Computed values

At the r²SCAN+rVV10 level, RbLiSe in #129 shows an E_hull of 0.0 meV per atom, a cohesive energy per atom of 3.11 eV/atom and a density ρ of 3.65 g/cm3.
According to r²SCAN, Ca3NiSn3 in #12 has an electric field gradient V_zz at Ni of 2.24 ×10²¹ V/m², a Ni quadrupolar asymmetry parameter η_Q of 0.01, an absolute value of the nuclear quadrupole coupling constant of nickel of 8.78 MHz and a Ni NQR frequency ν_NQR (highest line) of 4.39 MHz.
At the r²SCAN level, LiSr3SbO6 in #167 shows an E_hull of 0.0 meV per atom, a cohesive energy per atom of 5.03 eV/atom, a density ρ of 5.23 g/cm3 and a formation energy E_f calculated with spin–orbit coupling (SOC) of -2.615 eV/atom.
At the r²SCAN level, Zr2RhZn in #123 shows a B_0 of 140 GPa.
At the HSE06 + spin-orbit coupling level, negative charge carriers (e⁻) in InSbSe in #8 shows a thermopower at 300 K for a doping level of 1e+18 cm⁻³ of -329 μV/K, a thermopower at 300 K for a doping level of 1e+19 cm⁻³ of -147 μV/K and a thermopower at 300 K for a doping level of 1e+20 cm⁻³ of -46 μV/K.
According to r²SCAN shifted to the HSE06 gap, La3AuO6 in P2/m has a long-wavelength limit of the optical refractive index n_∞ of 2.13, a high-frequency dielectric constant ε_∞ of 4.56, a real part of the complex refractive index at 589 nm of 2.19, a long-wavelength Δn of 0.216, a refractive-index anisotropy at 589 nm of 0.250 and an Abbe value of 27.
According to r²SCAN+rVV10, BiXeF9 in #2 has an E_hull of 41 meV per atom, a cohesive energy per atom of 2.38 eV/atom, a density ρ of 5.16 g/cm3 and a formation energy E_f calculated with spin–orbit coupling (SOC) of -1.388 eV/atom. Experiment gives it a density of 4.69 g/cm³ (single crystal, calculated from X-ray cell, X-ray diffraction).
At the r²SCAN level, IrPtZn2 in #123 shows a stiffness coefficient c11 of 341 GPa, a stiffness coefficient c12 of 127 GPa, a stiffness coefficient c13 of 190 GPa, a stiffness coefficient c33 of 249 GPa, a stiffness coefficient c44 of 116 GPa and a stiffness coefficient c66 of 69.5 GPa.
According to r²SCAN, a (120) slab of Wadsley–Roth Nb9O21(PO4) in #82 (outermost layer O, subsurface O, O, O and O, from the bulk band edges) has a conduction band minimum below the vacuum level of 5.8 eV.
According to r²SCAN+rVV10, BaO-terminated BaTiO3(001) with a Sb(0001) overlayer (remark: this method failed a lab check: a work of adhesion's change between two substrates) has a reversible work per unit area to separate the interface into two free surfaces of 0.380 J/m² and a work of adhesion W_ad (at most 2γ_metal) of 0.375 J/m².
According to r²SCAN, Ag3AmS3 in R-3 has a shortest Ag–S bond length of 2.58 Å and a shortest Am–S bond length of 2.82 Å.
At the PBEsol level, Y3FeGa5 in #189 shows a V/N of 19 Å3/atom.
According to HSE06, Y2CuGe4O12 in #2 has a highest Cu on-site moment magnitude within atom-centered spheres of 0.77 μB.
At the r²SCAN level, TiRh in #123 shows a formation energy of -0.8 eV/atom. In experiments on TiRh (phase not stated), the formation enthalpy is -143 kJ/mol (calorimetry at 1400 K, high-temperature mixing calorimetry).
At the r²SCAN level, Sc3FePd12 in #123 shows an electric field gradient V_zz at Fe of -1.03 ×10²¹ V/m² and a Fe quadrupolar asymmetry parameter η_Q of 0.00.
According to r²SCAN + spin-orbit coupling, holes in Na3B3O4(OH)4 in #9 (remark: The holes are so heavy that they may hop rather than move in bands, which the calculation assumes) has a thermopower at 600 K for a doping level of 1e+18 cm⁻³ of 827 μV/K, a thermopower at 600 K for a doping level of 1e+19 cm⁻³ of 629 μV/K, a thermopower at 600 K for a doping level of 1e+20 cm⁻³ of 430 μV/K and a thermopower at 600 K for a doping level of 1e+21 cm⁻³ of 230 μV/K.
At the HSE06 level, the (101) surface of stannite Cu2HgSiTe4 in I-42m (ending in half a plane of Hg over Te, from the bulk band edges) shows a conduction band minimum below the vacuum level of 4.0 eV.
According to r²SCAN, TiFeGe2 in #55 has a maximum local magnetic moment of 2.43 μB, a μ_0M_s of 0.00 T, an absolute value of the spin polarization at E_F of 0.00 % and an energy by which FM order is favored over the best competing order of -39 meV per magnetic atom.
At the revTPSS level, alpha-Sr3(PO4)2 in #166 shows a B_0 of 91 GPa. When it is measured, the bulk modulus is 89.5 GPa (powder, room-temperature synchrotron XRD in multianvil press to 20 GPa).
According to r²SCAN with hybrid band edges, the Pr0.7Ga0.3O1.5–GaN interface (remark: a learned potential made the glass; this method failed a lab check: barrier for electrons; 4f levels left out) has a conduction band discontinuity (insulator relative to the semiconductor) of 1.37 eV.
According to r²SCAN, ScNi7 in #187 has a volume-specific absorption cross-section σ_abs/V of a small sphere in H₂O (400–700 nm) of 17 μm²/μm³ and a volume-specific absorption cross-section σ_abs/V of a small sphere in H₂O (700–1350 nm) of 3.9 μm²/μm³.
According to r²SCAN, MnPd14Te in #38 has a per-atom electron population of the occupied Mn(3d) states of 5.4, a mean energy of the filled manganese 3d states measured from the Fermi level of -3.16 eV, a per-atom electron population of the occupied Pd(4d) states of 9.3, a mean energy of the filled palladium 4d states measured from the Fermi level of -2.50 eV, a per-atom electron population of the occupied Te(5s) states of 1.7 and a mean energy of the filled tellurium 5s states measured from the Fermi level of -12.84 eV.
At the r²SCAN level, C3H6N10Te3 in #1 (pressure: 2 GPa) shows a D(E) averaged from about 0.4 eV below to about 0.4 eV above E_F of 0.130 states/eV per atom.
According to r²SCAN, perovskite-type ScRh3B has a real part of the relative permittivity at 633 nm of 12 and an imaginary relative permittivity (2nk) at 633 nm of 26.
According to PET-OMAD-S (machine-learned potential), Na2Li2BaP2 in #166 has a lowest zone-centre optic mode frequency (negative when imaginary) of 81.98 cm-1.
According to r²SCAN+rVV10, Si(NH3)2F4·2NH3 in #64 has an isochoric specific heat capacity (298 K) of 1.41 J g⁻¹ K⁻¹.
At the HSE06 level, Sr2Ir2GaSi in P4mm (on the lattice of Sr2Ir2GaGe) shows a D(E) averaged from about 0.2 eV below to about 0.2 eV above E_F of 0.393 states/eV per atom.
At the BSE on r²SCAN level, Al6C3N2 in #166 shows a N K-edge XLD of 1.97 Mb and an E_CBM − E_peak for the first N K-edge XANES peak (BSE) of -1.7 eV.
According to r²SCAN, Sc4Si3 in #220 has a B_0 of 89 GPa.
According to r²SCAN, Sr2Ti2Sb2OF2 in #139 (remark: metallic, and in good metals electrons carry most of the heat) has a Pugh's ratio B/G of 1.63, a longitudinal wave velocity of 4.96 km s⁻¹, a transverse wave speed c_T of 2.88 km s⁻¹, a Debye-averaged speed of sound of 3.20 km s⁻¹, a Debye temperature θ_D of 352 K and a minimum phonon thermal conductivity of 0.82 W/m·K. In experiments on it, the Debye temperature is 249 K (calorimetric, low-temperature heat capacity fit).
At the r²SCAN level, Ca2Rh2Zn in #15 shows a reflectivity at 450 nm of 49 %, a reflectivity at 550 nm of 51 %, a reflectivity at 633 nm of 50 % and a reflectivity at 650 nm of 51 %.
According to r²SCAN, V3Se4 in P63/m has a shortest V–Se bond length of 2.52 Å.